Computed values

Task: estimate the DFT (r2SCAN) result for Eu3Pd4Si4 (Immm).
Answer: density 7.53 g/cm³, energy above competing phases 0 meV/atom, cohesive energy 4.63 eV/atom and states at Fermi level 0.73 per eV per atom

Q: What does hybrid DFT (HSE06) give for thallium bromide (TlBr) (#187)?
A: The calculated band gap is 2.6 eV.
Measurements on TlBr (Pm-3m) find a band gap of 2.7 eV.

Task: estimate the PBE+D3(BJ) result for an ultrathin sheet of gamma-indium monoselenide (2-layer).
Answer: cleavage energy 0.3 J/m²

Q: What does DFT (PBEsol) give for RuAgRh2 (P3m1)?
A: The volume is 14 Å³ per atom.

Q: What does DFT (LDA) give for LiPt3 (Pm-3m)?
A: The density of states within about 0.2 eV of the Fermi level is 0.571 states/eV per atom and the mean Fermi velocity is 5.275 10⁵ m/s.

Q: What does DFT (r2SCAN) give for Re7Tc2 (#166)?
A: The volume is 15 Å³ per atom.

Q: What does DFT (r2SCAN) give for silver selenide (Ag2Se) (#227)?
A: The volume is 61 Å³ per atom.
As measured, Ag2Se (P212121) has a volume of 19.86 Å³/atom (290 K, diffraction).

Task: estimate the DFT (r2SCAN) result for delafossite CuCoO2 (R-3m).
Answer: density 6.56 g/cm³, energy above competing phases -61 meV/atom and cohesive energy 4.69 eV/atom